Q: What does r²SCAN+U give for Zn2VO4 (P4122, No. 91)?
A: The formation energy from the elements is -2.02 eV per atom.

Q: What does r²SCAN+rVV10 give for GeTe (Pmmn, No. 59)?
A: The formation energy from the elements is -0.02 eV per atom.
Experimentally, GeTe (R3m) has a formation enthalpy of -49.6 kJ/mol (at 298 K).

Task: estimate the PBEsol result for TiTa3CN3 (P3m1).
Answer: formation energy from the elements -1.14 eV per atom

Q: What does r²SCAN+rVV10 give for K2Ba4O5 (R-3m, No. 166)?
A: The formation energy from the elements is -2.34 eV per atom.

Q: What does SCAN+rVV10 give for Mg4Ir3RhPt4Zn4 (P-43m)?
A: The formation energy from the elements is -0.57 eV per atom.

Task: estimate the PBEsol result for Hf4Ti8Bi3Sb (Cm, No. 8).
Answer: formation energy from the elements -0.25 eV per atom

Q: What does HSE06 give for CaZnSb2 (I4/mmm, No. 139) (remark: doubtful: it includes the strain energy of another functional's geometry)?
A: The formation energy from the elements is -0.57 eV per atom.

Task: estimate the PET-OMat-S (machine-learned potential) result for CuPN2 (I-42d, No. 122).
Answer: formation energy from the elements -0.20 eV per atom

Q: What does r²SCAN+rVV10 give for NaMnUSe4 (Imma)?
A: The formation energy from the elements is -1.19 eV per atom.

Q: What does r²SCAN give for Cr9FeB6 (I4/m, No. 87)?
A: The formation energy from the elements is -0.28 eV per atom.

Task: estimate the r²SCAN+rVV10 result for C10H6N2O4S (P-1, No. 2).
Answer: formation energy from the elements -0.19 eV per atom

Task: estimate the MACE-MPA-0 (machine-learned potential) result for HgIn2PbI3Cl (P1) (P1 order with 40% unlike pairs).
Answer: formation energy from the elements -0.69 eV per atom

Task: estimate the r²SCAN+rVV10 result for RbAmSe4 (P4/nbm).
Answer: formation energy from the elements -1.21 eV per atom

Q: What does rev-vdW-DF2 give for ordered TaSe1.5S1.5 (Pm, No. 6)?
A: The formation energy from the elements is -0.82 eV per atom.

Task: estimate the PET-OMat-S (machine-learned potential) result for ordered InP0.75As0.25 (Pmm2, No. 25).
Answer: formation energy from the elements -0.23 eV per atom

Q: What does r²SCAN give for Gd3Pt2Tl3 (P-62m)?
A: The formation energy from the elements is -0.81 eV per atom.